Simulation summary

hybrid DFT (HSE06) run on Al0.25Si0.125O0.625 glass, substitutional F on the O site, site-averaged (remark: this method missed its lab check; a learned potential made the glass; HSE06 spreads holes too much in silica; only 2 of 6 sites gave a value) finished: vertical level above valence band (charge -1 to 0) = 0.72 eV, vertical level below conduction band (charge -1 to 0) = 4.94 eV
r2SCAN shifted to the HSE06 gap run on Ag6Se2S [P4_2/mnm] finished: refractive index at 589 nm (across c) = 3.54, refractive index at 589 nm (along c) = 3.80
DFT (r2SCAN) run on CaMg2 [P6_3/mmc] finished: reflectance (450 nm) = 68 %, reflectance (550 nm) = 73 %, reflectance (633 nm) = 85 %, reflectance (650 nm) = 85 %
DFT (PBEsol) run on YScCu [I4mm], lattice parameters set to YScAg values finished: magnetic moment = 0.07 μB per atom
LAK run on AlB2-type VB2 [P6/mmm] finished: formation energy = -0.75 eV per atom; vs measured: formation enthalpy -203.9 kJ/mol, or -0.7044 eV/atom (hexagonal)
r2SCAN+rVV10 run on K2CeThTe4 [P2/m] finished: nearest neighbours (Th–Te) = 3.16 Å, nearest neighbours (Ce–Te) = 3.22 Å, nearest neighbours (K–Te) = 3.45 Å
hybrid DFT (HSE06) run on FeSn(PO4)2 [P21/m], (010) surface, ending in 2 O over FeSnP2O4, from the bulk band edges finished: surface electron affinity = 4.63 eV
DFT (r2SCAN) run on Sn3AsO4F3 [R3] finished: lowest optical phonon at the zone centre (negative if imaginary) = 58.26 cm⁻¹, mean electronic relative permittivity = 3.468, long-wavelength refractive index (mean over directions) = 1.862, birefringence (extraordinary less ordinary index) = 0.027
hybrid DFT (HSE06) run on CaGa2Se2Te2 [Cccm], +3.6% biaxial strain parallel to (001), zero out-of-plane strain finished: mean distance to the nearest neighbour = 2.640 Å, shortest distance from Se to its first shell of neighbours = 2.455 Å, longest distance from Se to its first shell of neighbours = 2.460 Å
DFT (r2SCAN) run on Hf6PdC4 [Cmcm] finished: formation energy = -0.96 eV per atom
DFT-LDA run on TaTiIr2Rh2Zn2 [P-4m2], 2 + 2 superlattice finished: calculated band gap = 0.00 eV
rVV10 run on TaCl4 [C2/m], neutral Cl vacancy (site 2 of 3), supercell of 40 atoms, under chlorine-rich conditions finished: formation energy = 3.44 eV
DFT (r2SCAN) run on TiTaGaN [P-6m2] finished: formation energy = -1.03 eV per atom
r2SCAN+rVV10 run on RbKZn2BiAs [P3m1] finished: electrons per atom (filled shells, Rb 4p) = 6.0, band centre from the Fermi level (filled shells, Rb 4p) = -12.36 eV, electrons per atom (filled shells, K 3p) = 6.0, band centre from the Fermi level (filled shells, K 3p) = -14.94 eV, electrons per atom (filled shells, Zn 3d) = 10, band centre from the Fermi level (filled shells, Zn 3d) = -7.68 eV
HSE06 + SOC run on BaZnAsF [P4/nmm], CB electrons finished: Seebeck coefficient at 600 K (doping 1e+18 per cm³) = -459 μV/K, Seebeck coefficient at 600 K (doping 1e+19 per cm³) = -265 μV/K, Seebeck coefficient at 600 K (doping 1e+20 per cm³) = -91 μV/K
r2SCAN+U+rVV10 run on MnTa2F12 [P-1] finished: mean Bader charge (Mn) = 1.70 e, mean Bader charge (Ta) = 3.28 e, mean Bader charge (F) = -0.69 e
DFT (PBEsol) run on L12 Fe3Pt [Pm-3m] finished: volume = 12.4 Å³ per atom; vs measured: volume 12.97 Å³/atom (diffraction)
r2SCAN+rVV10 run on BaNi4Bi12 [Im-3] finished: electrons per atom (filled shells, Bi 6p) = 3.3, band centre from the Fermi level (filled shells, Bi 6p) = -3.00 eV
DFT (r2SCAN) run on Sr2AuIn7 [P-4m2] finished: mean Bader charge (Sr) = 1.42 e, mean Bader charge (Au) = -1.04 e, mean Bader charge (In) = -0.26 e
DFT (PBEsol) run on NaMnO2 [P2/c], -0.75% uniaxial deformation along [001] finished: volume = 10.6 Å³ per atom; vs measured: unstrained NaMnO2 (C2/m): volume 10.70 Å³/atom (diffraction)
r2SCAN+rVV10 run on TlMgSbI6 [P312] finished: electrons per atom (filled shells, I 5p) = 5.4, band centre from the valence band top (filled shells, I 5p) = -1.74 eV
r2SCAN+rVV10 with HSE06 band edges run on F-43m GaSb(110) on Pm-3m BaSnO3(100) finished: valence offset (film less substrate) = 2.62 eV, conduction offset (film less substrate) = 0.647 eV
r2SCAN+rVV10 run on EuBr2 [P4/n] finished: volume = 30.6 Å³ per atom
DFT (r2SCAN) run on Mg3Pd7P2 [Cmmm] finished: permittivity at 633 nm (ε1) = -9.2, permittivity at 633 nm (ε2) = 19